DFT results

We ran DFT-r2SCAN on VCr3Rh12 [P4/mmm] and found that its largest local spin moment inside an integration sphere is 2.88 μB.
We ran r2SCAN+rVV10 on CeHBrCl [P$\bar{6}$m2] and found that its largest local spin moment inside an integration sphere is 0.93 μB.
When SrAuCrTe3 [P21/m] is calculated with r2SCAN+rVV10, the largest local spin moment inside an integration sphere is 3.24 μB.
When Re2SCl12 [P21/m] is calculated with r2SCAN+rVV10, the largest local spin moment inside an integration sphere is 1.36 μB.
We ran DFT-r2SCAN on Zr$_{4}$TiZn$_{3}$ [P4/mmm] and found that its largest local spin moment inside an integration sphere is 1.37 μB.
We ran DFT-r2SCAN on MnPS [P21/c] and found that its largest local spin moment inside an integration sphere is 2.15 μB.
We ran r2SCAN+U on SrFe$_{2}$O$_{4}$ [P2$_{1}$/m] and found that its largest local spin moment inside an integration sphere is 3.96 μB.
We ran DFT-r2SCAN on ScVGe [I4/mmm] and found that its largest local spin moment inside an integration sphere is 1.81 μB and its energy of the lowest competing magnetic order relative to the lowest altermagnetic order is -18 meV per magnetic atom.
We ran DFT-r2SCAN on NiPt6Ga2 [C2/m] and found that its largest local spin moment inside an integration sphere is 1.04 μB.
We ran DFT-r2SCAN on CePdSb$_{2}$ [P4/nmm] and found that its largest local spin moment inside an integration sphere is 0.94 μB.
When monoclinic Pb2US4Br [C2/m, no. 12] is calculated with r2SCAN+rVV10, the largest local spin moment inside an integration sphere is 1.20 μB.
We ran r2SCAN+U+rVV10 on Cr(NH3)4ICl2 [C2/m] and found that its largest local spin moment inside an integration sphere is 2.54 μB.
We ran DFT-r2SCAN on Fe$_{4}$PdPt$_{5}$ [P4/mmm] and found that its largest local spin moment inside an integration sphere is 3.32 μB.
We ran DFT-r2SCAN on Ti$_{2}$FeGa [P4/mmm] and found that its largest local spin moment inside an integration sphere is 1.99 μB.
We ran r2SCAN+rVV10 on RbCdPuSe$_{3}$ [Cmcm] and found that its largest local spin moment inside an integration sphere is 4.86 μB.
When MnSe [P63mc] is calculated with DFT-r2SCAN, the largest local spin moment inside an integration sphere is 4.26 μB and the energy of the lowest competing magnetic order relative to the lowest altermagnetic order is -35 meV per magnetic atom.
We ran r2SCAN+U on BaCu$_{3}$Ti$_{4}$O$_{12}$ [Im$\bar{3}$] and found that its largest local spin moment inside an integration sphere is 0.70 μB.
We ran r2SCAN+rVV10 on RbNiNpS$_{3}$ [P2$_{1}$/m] and found that its largest local spin moment inside an integration sphere is 3.15 μB.
We ran DFT-r2SCAN on double perovskite Ca2LaO6Ru and found that its largest local spin moment inside an integration sphere is 1.62 μB and its energy of the lowest competing magnetic order relative to the lowest altermagnetic order is -4.2 meV per magnetic atom.
When FeAs2O4 [P42/mbc] is calculated with r2SCAN+U, the largest local spin moment inside an integration sphere is 3.44 μB and the energy of the lowest competing magnetic order relative to the lowest altermagnetic order is -27 meV per magnetic atom.
We ran DFT-r2SCAN on LaUZn$_{2}$Sb$_{2}$O$_{2}$ [P4mm] and found that its largest local spin moment inside an integration sphere is 2.26 μB.
When LaMnSi$_{2}$ [P2$_{1}$/m] is calculated with DFT-r2SCAN, the largest local spin moment inside an integration sphere is 3.16 μB. In experiments on LaMnSi2 (Cmcm), the ordered moment is 2.07 μB (for Mn, give or take 0.19, at 2 K, by neutron diffraction, on a powder).
We ran r2SCAN+U+rVV10 on BaMnIn$_{2}$I$_{6}$ [R3] and found that its largest local spin moment inside an integration sphere is 4.63 μB.
We ran DFT-r2SCAN on LaFeSn$_{2}$ [P$\bar{1}$] and found that its largest local spin moment inside an integration sphere is 2.59 μB.